Calculated properties

Within r2SCAN, orthorhombic Cu3Ag (space group Pmma, orthorhombic) is found to have a volume of 12.9 Å³/atom.
Sn2PbSi (space group P-6m2) was studied in r2SCAN+SOC, where its volume equals 32.4 Å³/atom.
Within r2SCAN, triclinic Ag24CuSb7O32 (space group P1, triclinic) is found to have a volume of 13.7 Å³/atom.
Experiment gives K2SiO3 (P21/c) a volume of 16.80 Å³/atom (diffraction). monoclinic K2SiO3 (space group P2_1/c, monoclinic) was studied in revPBE+D3, where its volume equals 16.9 Å³/atom.